Simulation summary

- FePdSbO$_{6}$ (space group P$\bar{3}$1c, No. 163): r2SCAN+U (remark: without LO-TO splitting) top zone-centre optical mode 693 cm⁻¹
- VCo2Zn (space group P4/mmm): PET-OMat-S (machine-learned potential) (remark: without LO-TO splitting) top zone-centre optical mode 273 cm⁻¹
- lime (CaO): r²SCAN (remark: without LO-TO splitting) top zone-centre optical mode 284 cm⁻¹ [experiment: highest zone-centre phonon = 311 cm⁻¹]
- AgIn$_{2}$PSe$_{2}$ (space group I$\bar{4}$m2, No. 119), (001) biaxial strain, ε$_{∥}$ = +1%, ε$_{⊥}$ = 0: r²SCAN (remark: without LO-TO splitting) top zone-centre optical mode 305 cm⁻¹
- Ti$_{2}$TaMoNb$_{2}$C$_{6}$ (space group C2, No. 5), biaxially strained by -0.5% in the (001) plane: GGA-PBEsol (remark: without LO-TO splitting) top zone-centre optical mode 721 cm⁻¹
- gallium(III) oxide (Ga$_{2}$O$_{3}$) (space group Pbcn, No. 60): HSE (remark: without LO-TO splitting) top zone-centre optical mode 741 cm⁻¹ [experiment: Ga2O3 (beta (monoclinic), C2/m): highest zone-centre phonon = 766.2 cm⁻¹ (single crystal, Raman spectroscopy)]
- CrIr3 (space group Pm-3m), +3% uniaxial strain along [111]: r²SCAN (remark: without LO-TO splitting) top zone-centre optical mode 203 cm⁻¹
- Cd2Zn4SeS5 (space group P1), +2% uniaxial strain along [001]: r²SCAN (remark: without LO-TO splitting) top zone-centre optical mode 320 cm⁻¹
- fluorite calcium fluoride: vdW-DF3-opt1 (remark: without LO-TO splitting) top zone-centre optical mode 328 cm⁻¹ [experiment: highest zone-centre phonon = 323 cm⁻¹ (fluorite, single crystal, 300 K, Raman spectroscopy)]
- RbKLi$_{2}$Se$_{2}$ (space group P4mm, No. 99), biaxially strained by -3% in the (110) plane: r2SCAN+D3(BJ) (remark: without LO-TO splitting) top zone-centre optical mode 385 cm⁻¹
- HfSeH$_{2}$ (space group R$\bar{3}$m, No. 166), biaxially strained by -2% in the (0001) plane: MACE-MPA-0+D3(BJ) (machine-learned potential) (remark: without LO-TO splitting) top zone-centre optical mode 1406 cm⁻¹
- TaNbW$_{3}$ (space group I4mm, No. 107): GGA-PBEsol (remark: without LO-TO splitting) top zone-centre optical mode 248 cm⁻¹